Simulation summary

trigonal hafnium niobium carbide HfNbC2 (P-3m1, No. 164) by SevenNet-l3i5 (machine-learned potential) => ΔEf -0.37 eV per atom
cubic platinum aluminum phosphide PtAlP (F-43m, No. 216) by r²SCAN => mass density 8.55 g cm⁻³, energy relative to competing phases 297 meV per atom, cohesive energy 4.85 eV per atom, D(EF) 0.22 per eV per atom
tetragonal titanium molybdenum carbide TiMoC (I-4m2, No. 119) by PET-OMAD-S (machine-learned potential) => bulk elastic modulus 181 GPa
cubic FeBe3 intermetallic (Pm-3m, No. 221), double counting: fixed, kelvin: 600 by PBEsol+DMFT at 600 K with a fixed double counting => relative DMFT spectral weight of the magnetic ions at the poorer gap edge (taken as 0 for no gap or a gap set by a wide band) 0.0 %
monoclinic potassium ditungstate (K2W2O7) (P21/c, No. 14) by r²SCAN => magnetization M 0.00 μB per atom
SbI3 (C2/m) by HSE06 => calculated bandgap 2.25 eV; vs measured: SbI3 (R-3): band gap 2.3 eV
wurtzite beryllia by GGA-PBEsol => calculated smallest valence-to-conduction band gap at the same k-point 7.469 eV; vs measured: band gap 10.6 eV (wurtzite)
orthorhombic titanium(III) oxyfluoride (TiOF) (Pmn21, No. 31) by r2SCAN+U => calculated bandgap 1.58 eV
tetragonal potassium copper hydride KCuH3 (I4/mcm, No. 140), under biaxial strain of +1.5% in the (001) plane by PET-OMAD-S (machine-learned potential) => softest optical mode frequency at q = 0 (negative if unstable) 93.10 cm-1
tetragonal YSc2SbO4 (P4/mmm, No. 123) by GGA-PBE => cell volume per atom 16.9 Å³ per atom
alpha-cristobalite silicon dioxide (P41212, No. 92) by rSCAN => calculated smallest valence-to-conduction band gap at the same k-point 6.258 eV; vs measured: SiO2 (P42/mnm): optical gap 8.75 eV (single crystal, 290 K, optical absorption threshold)
orthorhombic thallium copper iron oxide TlCuFe2O4 (Fmm2, No. 42) by r2SCAN+rVV10 => magnetization M 0.00 μB per atom
rhombohedral mercury antimonide Hg7Sb2 (R-3, No. 148) by r2SCAN+rVV10 => mass density 11.50 g cm⁻³, cohesive energy 1.15 eV per atom, D(EF) 0.13 per eV per atom
rhombohedral ordered Mg0.5Hg0.5Br (R-3m, No. 166) by r2SCAN+rVV10 => cell volume per atom 28.9 Å³ per atom
monoclinic BePO3F (P21, No. 4) by r2SCAN+rVV10 => exfoliation energy normalised by in-plane area 15.1 meV/Å²
monoclinic ordered GeS0.2Te0.8(010) (Cm, No. 8), thickness t = 4.2 Å by GGA-PBE => calculated smallest valence-to-conduction band gap at the same k-point 0.876 eV
Ba2FeO4 (C2/m) by r²SCAN => maximum local magnetic moment 2.84 Bohr magnetons, saturation magnetization 0.00 T, E(lowest non-FM order) − E(FM) -3 meV per magnetic atom
Li2Mg2Se3 (R-3m), temperature: 300, bands: hse06, carriers: holes, doping: 19 by strained cells' stresses (r2SCAN+rVV10) => longitudinal elastic modulus (AMSET input) 102 GPa
hexagonal lanthanum platinum boride La2Pt9B6 (P6/mmm, No. 191) by GGA-PBE => cell volume per atom 15.7 Å³ per atom
hexagonal lanthanum(III) chloride, under biaxial strain of -4.5% in the (0001) plane by PET-OMat-S (machine-learned potential) => cell volume per atom 25.9 Å³ per atom
α-aluminum, under biaxial strain of +0.75% in the (001) plane by r²SCAN (remark: doubtful: the k-mesh, or the interpolation on it, may be too coarse) => cell volume per atom 16.1 Å³ per atom; vs measured: unstrained Al (Fm-3m): volume 16.60 Å³/atom (diffraction)
trigonal magnesium beryllium phosphide MgBe2P2 (P-3m1, No. 164) by HSE06 => magnetization M 0.00 μB per atom
LiCaSb (Pnma) by GGA-PBE => cell volume per atom 24.7 Å³ per atom
rhombohedral Ba2Ca(BO3)2 (R-3m, No. 166) by r²SCAN => r2SCAN electronic dielectric constant 3.24